We ran r²SCAN+rVV10 on C<sub>13</sub>H<sub>16</sub>Cl<sub>2</sub>N<sub>4</sub>O<sub>4</sub>S in P-1, No. 2 and found that its hull distance is 304 meV/atom, its E<sub>coh</sub> is 4.60 eV/atom and its theoretical density is 1.63 g/cm3.

We ran r2SCAN on Y<sub>4</sub>GaN<sub>5</sub> in Immm, No. 71 and found that its lowest zone-center optical phonon frequency (negative if imaginary) is -237.8 cm-1.

When the (100) face of Cs<sub>2</sub>Rb<sub>3</sub>Na<sub>2</sub>Ag<sub>8</sub>V<sub>5</sub>O<sub>20</sub> in I222, No. 23 is calculated with r²SCAN+rVV10, the depth of the conduction band minimum below the vacuum level in semilocal DFT is 3.47 eV and the surface semilocal IP is 5.42 eV.

We ran r2SCAN on Mg4PtSi2 in R-3m and found that its orbital-resolved DOS at E<sub>F</sub> for Pt 5d (eV⁻¹ per Pt atom) is 0.24 and its orbital-resolved DOS at E<sub>F</sub> for Si 3p (eV⁻¹ per Si atom) is 0.58.

When Ca2Ta3NbRu6 in I4mm is calculated with SevenNet-l3i5 (machine-learned potential), the polycrystalline transverse sound velocity is 1.998 km/s and the Debye temperature from elastic constants is 258.3 K.

We ran r2SCAN on LaVSi3 in P63/mmc and found that its DOS(E<sub>F</sub>) is 0.15 per eV per atom.

We ran r2SCAN on W2Mo2CrN5 in P3m1 (-1.5% uniaxial strain along [0001]) and found that its V/N is 9.7 A^3/atom.

When the (001) surface of Cu3FeS4 in I-42m is calculated with r2SCAN, the surface energy is 0.62 J/m^2.

We ran r2SCAN on Fe6NiIr in P4/mmm and found that its energy width ΔE of the hyperbolic window is 0.00 eV and its interband ε<sub>2</sub> averaged over 800–2500 nm is 51.

When CaZn<sub>2</sub>Al<sub>2</sub> in I4/mmm, No. 139 is calculated with r2SCAN, the Drude plasma energy ħΩ_p is 6.22 eV, the √⟨v_F²⟩ is 9.21 ×10⁵ m/s, the λ × ρ<sub>0</sub> is 12.0 ×10⁻¹⁶ Ω m², the minimum plasma energy ħω_p is 5.88 eV, the Drude plasma energy (maximum over directions) is 6.39 eV and the resistivity–mean free path product along the best axis is 11.6 ×10⁻¹⁶ Ω m².

When Sc3Sb2Te in Immm is calculated with the Boltzmann equation for a metal (on r²SCAN's electron-phonon coupling, with PBEsol's spin-orbit correction), the electron mean free path λ at 300 K (r2SCAN, with any SOC correction) is 10.6 nm, the phonon-limited electrical resistivity at 300 K is 21.04 μΩ cm, the electrical resistivity of a square nanowire 8 nm wide at 300 K (r2SCAN, with any SOC correction) is 34.4 μΩ cm, the Drude relaxation time at 300 K (r2SCAN, with any spin-orbit correction) is 17.3 fs, the resistivity anisotropy ρ<sub>max</sub>/ρ<sub>min</sub> (r2SCAN, with any spin-orbit correction) is 1.06 and the minimum over directions of the phonon-limited resistivity ρ at 300 K (r2SCAN, with SOC correction if any) is 20.30 μΩ cm.

We ran HSE06 on α-NbO<sub>2</sub> in I4<sub>1</sub>/a, No. 88 and found that its V/N is 11.6 A^3/atom. Experiment gives NbO2 (I41/a) a volume of 11.69 Å³/atom (diffraction).

When PdSnI<sub>4</sub> in C2/c, No. 15 is calculated with r²SCAN+rVV10, the computed E<sub>gap</sub> is 1.05 eV.

When NbV<sub>3</sub>O<sub>10</sub> in P4, No. 75 is calculated with r²SCAN+U, the theoretical density is 3.77 g/cm3 and the formation energy with respect to competing phases is 13 meV/atom.

When Hf<sub>2</sub>TiPt<sub>4</sub>Sb<sub>4</sub> in I-42m, No. 121 is calculated with r²SCAN+SOC, the E<sub>g</sub> (r2SCAN+SOC) is 0.94 eV.

When Al<sub>4</sub>Se<sub>4</sub>BrClI<sub>2</sub> in P1, No. 1 (constrained to the Al<sub>4</sub>Te<sub>4</sub>BrClI<sub>2</sub> lattice) is calculated with HSE06+D3, the computed E<sub>gap</sub> is 2.74 eV.

When Li<sub>3</sub>YAs<sub>2</sub> in P-3m1, No. 164 is calculated with PET-MAD-S 1.6 (machine-learned potential), the V/N is 17.5 A^3/atom.

When neutral V<sub>Ir</sub> (site 1 of 3) in RuIr<sub>3</sub> in C2/m, No. 12 (supercell size: 32 atoms) is calculated with r2SCAN, the DOS within ~0.4 eV of E<sub>F</sub> is 0.921 states/eV per atom.

When Th<sub>2</sub>ZrNbSb<sub>2</sub> in P-4m2, No. 115 is calculated with r2SCAN, the magnetic moment per atom is 0.00 μ_B/atom.

We ran r2SCAN on HoTl<sub>3</sub> in Pm-3m, No. 221 and found that its DOS(E<sub>F</sub>) is 0.47 per eV per atom.

When Cs₃MnH₅ in I4/mcm is calculated with r2SCAN, the average Bader charge of Cs is 0.78 e, the average Bader charge of Mn is 0.99 e and the average Bader charge of H is -0.67 e.

When P-31m CaSb2O6(10-12) on Fd-3m C(100) is calculated with r²SCAN+rVV10, the separation work is 1.50 J/m^2, the shortest interatomic distance across the interface is 1.38 Å and the interfacial dipole shift is 0.35 eV.

We ran r2SCAN on Sr2Cu3Zn5 in P-4m2 and found that its average Bader charge of Sr is 1.38 e, its average Bader charge of Cu is -0.45 e and its average Bader charge of Zn is -0.28 e.

When Ba<sub>2</sub>YbSbO<sub>6</sub> in Fm-3m, No. 225 (temp. 600 K) is calculated with r2SCAN, the frequency at which the normalised accumulated lattice thermal conductivity for 100 nm crystallites reaches 50% is 81 cm-1 and the frequency at which the normalised accumulated lattice thermal conductivity for 100 nm crystallites reaches 90% is 205 cm-1.

When BaLa<sub>2</sub>O<sub>4</sub> in Fd-3m, No. 227 is calculated with MACE-MPA-0 (machine-learned potential), the lowest zone-center optical phonon frequency (negative if imaginary) is 67.91 cm-1.

We ran HSE06 on a nearest-neighbor F<sub>i</sub>–B<sub>C</sub> pair in 4H-SiC (remark: B_C–F_i(+4) may not be converged) and found that its pair binding energy (Fermi level at the valence band maximum, > 0 is attractive) is 2.77 eV.

We ran r2SCAN on TlMnSeF<sub>2</sub> in P4/mmm, No. 123 and found that its orbital-resolved DOS at E<sub>F</sub> for Tl 6s (eV⁻¹ per Tl atom) is 0.20, its orbital-resolved DOS at E<sub>F</sub> for Tl 6p (eV⁻¹ per Tl atom) is 0.062, its orbital-resolved DOS at E<sub>F</sub> for Mn 3d (eV⁻¹ per Mn atom) is 0.28, its orbital-resolved DOS at E<sub>F</sub> for Se 4p (eV⁻¹ per Se atom) is 0.37 and its orbital-resolved DOS at E<sub>F</sub> for F 2p (eV⁻¹ per F atom) is 0.060.

When SrCaBi<sub>4</sub>O<sub>8</sub> in Cm, No. 8 ((100) plane strained biaxially by +2.4%) is calculated with PET-OMAD-S+D3(BJ) (machine-learned potential), the elastic strain energy is 5.394 meV/atom and the average in-plane stress (tensile positive) is 2.156 GPa.

When CaLaMg<sub>4</sub>Ir<sub>2</sub> in Amm2, No. 38 is calculated with r2SCAN, the DOS(E<sub>F</sub>) is 0.49 per eV per atom.

When CuMn<sub>4</sub>AlSe<sub>8</sub> in F-43m, No. 216 is calculated with r2SCAN, the V/N is 21.3 A^3/atom.

We ran HSE06 on CdMg<sub>3</sub>S<sub>3</sub>Se in R3m, No. 160 and found that its ΔH<sub>f</sub> is -1.33 eV/atom.

We ran r²SCAN+U on K2MnSi3O8 in P1 and found that its electron m* at 30° relative to [1−10] is 0.49 m_0, its electron m* at 16° relative to [11−1] is 0.50 m_0 and its m<sub>e</sub>* (17° from [001]) is 0.51 m_0.